{"compound": "Im-3m Cr (110)/F-43m ZrCoBi (110)", "method": "r2SCAN+rVV10", "minimum interfacial distance [Å]": 2.60, "potential step due to the interface dipole [eV]": 0.80}
{"compound": "scheelite-type VDyO₄", "method": "DFT-r2SCAN", "incompressibility [GPa]": 162, "experiment": "bulk modulus 153 GPa (powder, high-pressure XRD in boron nitride)"}
{"compound": "IrNa₂K₃O₆", "space_group": "C2/m", "method": "DFT-r2SCAN", "average QTAIM charge of K [e]": 0.82, "average QTAIM charge of Na [e]": 0.87, "average QTAIM charge of Ir [e]": 2.39, "average QTAIM charge of O [e]": -1.10}
{"compound": "amorphous hafnium-silicon-oxygen (16.7 at.% Hf, 16.7 at.% Si and 66.7 at.% O)", "system": "Ga incorporated on the Si site", "method": "DFT-HSE06", "remark": "this method missed its lab check; a learned potential made the glass; only 3 of 6 sites gave a value", "standard deviation over sites of the vertical charge transition level above the VBM, charge -2 to -1 [eV]": 0.53}
{"compound": "WGe₂", "space_group": "Pnma", "system": "P as a dilute alloying solute", "method": "DFT-r2SCAN", "remark": "it replaces Ge", "solution energy referenced to the solute chemical potential at saturation [eV]": 0.43, "volume change of the host lattice [Å³ per solute atom]": -3.1}
{"compound": "SrGeTeO₆", "space_group": "P312", "method": "DFT-r2SCAN", "E_f [eV per atom]": -1.99}
{"compound": "Pb₃In₂Mg₃", "space_group": "Immm", "method": "DFT-r2SCAN", "density [g cm⁻³]": 7.451, "average nearest-neighbor distance ⟨d_NN⟩ [Å]": 3.185, "a [Å]": 4.409, "b lattice parameter [Å]": 4.594, "lattice constant c [Å]": 20.34, "Pb-site bond length averaged over the 12 nearest neighbours [Å]": 3.327}
{"compound": "Sc₈NSe₃S₃", "space_group": "R-3m", "method": "DFT-r2SCAN", "imaginary dielectric function ε_2 (interband only) at 3 eV": 5.4, "imaginary dielectric function ε_2 (interband only) at 5 eV": 5.8}
{"compound": "full-Heusler Ni2HfSn", "space_group": "Fm-3m", "method": "DFT-r2SCAN", "remark": "without LO-TO splitting", "highest-frequency Γ mode without LO–TO splitting [cm^-1]": 176}
{"compound": "AlY₃C", "space_group": "Pm-3m", "method": "DFT-HSE06", "remark": "doubtful: differences from other cells or methods may come from unequal k-meshes, smearings or other settings; without LO-TO splitting", "highest-frequency Γ mode without LO–TO splitting [cm^-1]": 350}
{"compound": "Sc₂P₃N₇", "space_group": "P-42₁m", "system": "holes in the valence band", "method": "r2SCAN + spin-orbit coupling", "S (300 K, doping 1e+18 cm⁻³) [μV K⁻¹]": 646, "S (300 K, doping 1e+19 cm⁻³) [μV K⁻¹]": 448, "S (300 K, doping 1e+20 cm⁻³) [μV K⁻¹]": 253, "S (300 K, doping 1e+21 cm⁻³) [μV K⁻¹]": 93}
{"compound": "B2 RuTi", "space_group": "Pm-3m", "method": "DFT-r2SCAN", "imaginary dielectric function ε_2 (interband only) at 0.5 eV": 10, "imaginary dielectric function ε_2 (interband only) at 0.75 eV": 16, "imaginary dielectric function ε_2 (interband only) at 1 eV": 15, "imaginary dielectric function ε_2 (interband only) at 1.25 eV": 15, "imaginary dielectric function ε_2 (interband only) at 1.5 eV": 19, "imaginary dielectric function ε_2 (interband only) at 2 eV": 38}
{"compound": "TiRb₂Cl₄Br₂", "space_group": "I4/m", "system": "same cell size and shape as Rb₂ZrCl₄Br₂", "method": "DFT-HSE06", "wavenumber of the lowest-lying optical phonon at the Brillouin zone centre (negative if imaginary) [cm^-1]": 28.15}
{"compound": "SnIn₂Pd₂", "space_group": "Pmmn", "method": "DFT-r2SCAN", "main component V_zz of the EFG tensor at Sn [×10²¹ V/m²]": 7.23, "asymmetry parameter of the electric field gradient at Sn": 0.73}
{"compound": "GaKH₄", "space_group": "Pnma", "system": "H vacancy, Wyckoff position 8d at (0.08, 0.02, 0.82)", "method": "r2SCAN with HSE06 band edges", "remark": "further charges may be stable", "trap level E_t − E_v (+/0) [eV]": 3.87, "trap depth E_c − E_t (+/0) [eV]": 2.37, "trap level E_t − E_v (0/-) [eV]": 4.29, "trap depth E_c − E_t (0/-) [eV]": 1.96}
{"compound": "Ge₇S₃", "space_group": "P-3", "system": "(01-11)-oriented surface", "method": "DFT-r2SCAN", "surface energy σ [J/m²]": 0.64}
{"compound": "TaMoSi", "space_group": "Pnma", "system": "(100) surface, 6.8 Å film", "method": "PBEsol+DMFT", "maximum dynamically screened moment of a d shell in the paramagnetic state [μB]": 0.207, "maximum instantaneous local moment of a d shell [μB]": 1.786, "quasiparticle mass renormalization": 1.075}
{"compound": "SrSn(PO4)2", "space_group": "C2/c", "method": "DFT-r2SCAN", "dν/dP of the highest-wavenumber mode [cm-1/GPa]": 4.6, "Grüneisen parameter γ_i of the highest-wavenumber mode": 0.26, "lowest mode Grüneisen constant from 50 cm-1 upwards": -0.2, "bulk modulus [GPa]": 67}
{"compound": "MgMoTeO6", "space_group": "P21212", "method": "r2SCAN and r2SCAN+rVV10", "remark": "signs depend on the cell's orientation", "electro-optical coefficient r52 [pm/V]": -4.15, "electro-optical coefficient r41 [pm/V]": -3.16, "electro-optical coefficient r63 [pm/V]": -2.06}
{"compound": "Li₂GeS₃", "space_group": "Cc", "system": "(0 0 1)-oriented surface", "method": "r2SCAN+rVV10", "surface energy σ [J/m²]": 0.59}
{"compound": "BiSeI", "space_group": "Pnma", "method": "r2SCAN + spin-orbit coupling", "remark": "The undoped crystal's own electrons and holes change the coefficient by 10 μV/K or more up to 10¹⁸ per cm³ at 900 K, and the second set's often at heavier doping and lower temperature too. Those values hang on the gap, and on giving electrons and holes the same relaxation time. r2SCAN usually makes a gap too narrow. HSE06 gives these bands a gap of 1.39 eV", "intrinsic carrier conc. (T = 600 K) [per cm³]": 6.8e+15, "intrinsic carrier conc. (T = 900 K) [per cm³]": 4.3e+17}
{"compound": "Ir₂LaSrP₂", "space_group": "P-3m1", "method": "DFT-r2SCAN", "volume [Å3/atom]": 21.3}
{"compound": "C₆H₁₁NO", "space_group": "C2/c", "method": "r2SCAN+rVV10", "main component V_zz of the EFG tensor at O [×10²¹ V/m²]": -13.8, "asymmetry parameter of the electric field gradient at O": 0.48, "unsigned quadrupole coupling constant (QCC) of O [MHz]": 8.54, "highest zero-field quadrupole resonance frequency of the O nuclei [MHz]": 2.46, "main component V_zz of the EFG tensor at N [×10²¹ V/m²]": -6.95, "asymmetry parameter of the electric field gradient at N": 0.43}
{"compound": "P21/m MoTe2(001) on P-62m TaN(11-20)", "method": "r2SCAN+rVV10", "work of separation per unit area [J/m²]": 0.42}